Simulation summary

Q: What does r2SCAN give for AlNiHo [P-62m]?
A: The ΔH_f is -0.6 eV atom⁻¹.

Q: What does r²SCAN with HSE06 band edges give for a substitutional Fe impurity at the Ga site in Ga2Sr3P4 [C2/c] (optimal growth conditions for forming the defect)?
A: The formation energy with the Fermi level at midgap is 0.67 eV.

Q: What does r2SCAN give for Al5P3Se3 [Pmm2]?
A: The band-gap shift per unit pressure is -25.7 meV/GPa, the calculated bandgap volume deformation potential α_V is 1.55 eV, the calculated direct-gap volume deformation potential a_V is 2.20 eV and the hydrostatic bulk modulus is 60.5 GPa.

Task: estimate the r2SCAN result for ZrLi2F6 [C2/c].
Answer: occupation n_4d per Zr atom 1.4, Zr 4d-band center vs. VBM (occupied states) -2.96 eV, occupation n_2p per F atom 5.6 and F 2p-band center vs. VBM (occupied states) -1.68 eV

Q: What does r²SCAN+rVV10 shifted to the HSE06 gap give for InSiSe3 [P-31m]?
A: The calculated E_onset − E_g is 0.71 eV, the energy at which direct absorption first reaches 10 per micrometre is 2.57 eV, the absorption coefficient at 589 nm from direct transitions is 0.00 per μm and the ideal solar cell efficiency η (thickness L = 0.5 μm, direct absorption) is 10.7 %.

Q: What does r2SCAN give for Zn2AuMg [I-4m2]?
A: The spectral reflectance R(λ) at 450 nm is 78 %, the spectral reflectance R(λ) at 550 nm is 81 %, the spectral reflectance R(λ) at 633 nm is 79 % and the spectral reflectance R(λ) at 650 nm is 79 %.

Task: estimate the HSE06 result for CsRbGeSeS2 [C2/m].
Answer: calculated energy gap 3.1 eV

Task: estimate the r2SCAN result for a dilute substitutional Hf impurity at the Zr site in rock-salt ZrN (remark: with a chemical potential of -2.72 eV for the replaced atom).
Answer: enthalpy of dissolution of the solute from its elemental form -2.66 eV

Task: estimate the PBEsol+DMFT result for a NiPt3(11-20) slab [R-3m] (4.1 Å thick film).
Answer: maximum dynamically screened moment of a d shell in the paramagnetic state 0.781 μB and maximum instantaneous local moment of a d shell 1.063 μB

Q: What does r2SCAN give for InZn2Ta [P4/mmm]?
A: The density of electronic states at ε_F is 0.21 per eV per atom.

Q: What does LDA give for a Mg3Ba4(101) slab [I4/mmm] (12.5 Å thick film) (remark: doubtful: it includes the strain energy of another functional's geometry)?
A: The γ_surf is 0.7 J m⁻².

Q: What does HSE06 give for InCa2F7 [P21/c]?
A: The calculated smallest direct band-gap energy E_g,dir is 7.59 eV and the calculated band gap in the presence of spin-orbit coupling is 7.57 eV.

Q: What does r2SCAN give for Fr2NbSeCl5 [I4mm] (-1.5% uniaxial strain along [001])?
A: The wavenumber of the lowest-lying optical phonon at the Brillouin zone centre (negative if imaginary) is 35.30 cm^-1, the relative permittivity ε_r (electronic contribution, averaged over directions) is 3.234, the long-wavelength index of refraction (isotropic average) is 1.798 and the n_e − n_o is 0.088.

Q: What does HSE06 give for TaPd2 [C2/m]?
A: The average DOS within approximately ±0.4 eV of the Fermi level is 0.455 states/eV per atom.

Task: estimate the r2SCAN result for RhAsS [P213].
Answer: Pugh's ratio B/G 1.52, speed of longitudinal sound waves 6.40 km s⁻¹, sound velocity v_T (shear mode) 3.79 km s⁻¹, mean sound speed 4.20 km s⁻¹, Debye temperature θ_D 493 K and κ_ph,min 1.2 W/m-K

Task: estimate the r²SCAN+rVV10 result for a film of SiO2(100) (I-42d) on hexagonal MoSe2(0001), coincidence cell 2.
Answer: minimum interfacial distance 2.54 angstrom

Q: What does PET-MAD-S 1.6 (machine-learned potential) give for Cd3Hg2S4Te [R3m] (remark: without LO-TO splitting)?
A: The highest-frequency Γ mode without LO–TO splitting is 289 cm^-1.

Q: What does r²SCAN+U give for NpSrLi2Br8 [P-1]?
A: The mean atomic volume is 34 A^3/atom.

Task: estimate the PBEsol result for SnGaSb [P-3m1] (+3% strain applied along the [1-100] axis) (remark: without LO-TO splitting).
Answer: highest-frequency Γ mode without LO–TO splitting 236 cm^-1

Q: What does LDA give for LiH [R3m] (-4.5% (0001) biaxial strain)?
A: The mean atomic volume is 7 A^3/atom.
Measurements on unstrained LiH (Fm-3m) find a volume of 8.16 Å³/atom (diffraction).

Task: estimate the r²SCAN+rVV10 result for PtGeS3 [C2/m].
Answer: m_e* (DOS) 0.39 mₑ, effective density of states for electrons at T = 300 K 6.1e+18 per cm³, gap to the next-higher conduction band 0.99 eV, effective mass of a hole (m*_h) 1.1 mₑ, hole density-of-states effective mass 1.2 mₑ and effective DOS N_v (T = 300 K) 3.3e+19 per cm³

Task: estimate the r2SCAN result for Ag2CaP4O12 [P4/nbm].
Answer: electron effective mass 0.50 mₑ

Q: What does r2SCAN give for Zn2CoSi [P63/mmc]?
A: The occupation n_3d per Co atom is 8.2, the barycentre of the filled part of the Co 3d band referenced to the Fermi energy is -1.81 eV, the occupation n_3d per Zn atom is 10, the barycentre of the filled part of the Zn 3d band referenced to the Fermi energy is -7.53 eV, the occupation n_3p per Si atom is 3.5 and the barycentre of the filled part of the Si 3p band referenced to the Fermi energy is -4.11 eV.

Task: estimate the HSE06+SOC result for holes in Y4AgBiS8 [R3m].
Answer: peak τ-scaled power factor σS²/τ at 300 K 9.8 ×10¹⁰ W/(m K² s), peak τ-scaled power factor σS²/τ at 600 K 21 ×10¹⁰ W/(m K² s) and peak τ-scaled power factor σS²/τ at 900 K 26 ×10¹⁰ W/(m K² s)

Q: What does PET-MAD-S 1.6 (machine-learned potential) give for AuPt2Sr6 [P-31m]?
A: The C44 is 13.97 GPa, the Poisson's ratio (Hill) is 0.301, the longitudinal wave speed c_L in a polycrystal is 2.896 km s⁻¹, the transverse wave speed c_T in a polycrystalline solid is 1.545 km s⁻¹ and the Debye temperature derived from elastic moduli is 151.3 K.

Task: estimate the r2SCAN result for Tl2LuSc5Te10 [C2/m].
Answer: lattice thermal conductivity along the a axis at 300 K from the Boltzmann transport equation with r2SCAN 0.26 W/m-K, b-axis lattice thermal conductivity at 300 K from the Boltzmann transport equation with r2SCAN 0.63 W/m-K, r2SCAN BTE lattice thermal conductivity along c at 300 K 0.30 W/m-K, thermal-conductivity-weighted median phonon mean free path at 300 K from r2SCAN BTE calculations 2.2 nm, r2SCAN-BTE orientationally averaged lattice thermal conductivity at 300 K in the isotopically pure limit 0.41 W/m-K and 4-phonon to total scattering rate ratio for heat-carrying modes (phonon BTE, r2SCAN, 300 K) 19.7 %

Q: What does r²SCAN+SOC give for Pd5InAs [P4/mmm] (remark: The undoped crystal's own electrons and holes change the coefficient by 10 μV/K or more up to 10²⁰ per cm³ at 300 K, up to 10²¹ at 600 K and up to 10²¹ at 900 K, and the second set's often at heavier doping and lower temperature too. Those values, of which some even have their sign reversed, hang on the overlap, and on giving electrons and holes the same relaxation time. r2SCAN can close a real gap)?
A: The thermopower of the undoped material at 300 K assuming DOS-proportional scattering is 5 μV K⁻¹, the thermopower of the undoped material at 600 K assuming DOS-proportional scattering is 12 μV K⁻¹ and the thermopower of the undoped material at 900 K assuming DOS-proportional scattering is 15 μV K⁻¹.

Q: What does r2SCAN give for MoNa2Br6 [R-3] (-3% strain applied along the [11-20] axis)?
A: The average DOS within approximately ±0.2 eV of the Fermi level is 0.388 states/eV per atom, the spin polarisation of the electronic states near the Fermi level is 100 % and the highest spin moment of any atom is 1.684 μB.

Task: estimate the r²SCAN+rVV10 result for PuCuCsSe3 [Cmcm].
Answer: Pu-projected spin moment magnitude from a calculation with spin-orbit coupling 4.05 μB

Task: estimate the HSE06 result for NaScIn2Cl6 [R3].
Answer: mean atomic volume 28 A^3/atom

Q: What does HSE06 give for a SnAg2SiTe4(001) slab [Fmm2] (top layer a half-occupied layer of Ag, then 2 Te, from the bulk band edges)?
A: The E_vac − E_VBM is 5.0 eV.

Q: What does r2SCAN give for PtSbAs [P21/c]?
A: The N(E_F) with SOC is 0.14 per eV per atom.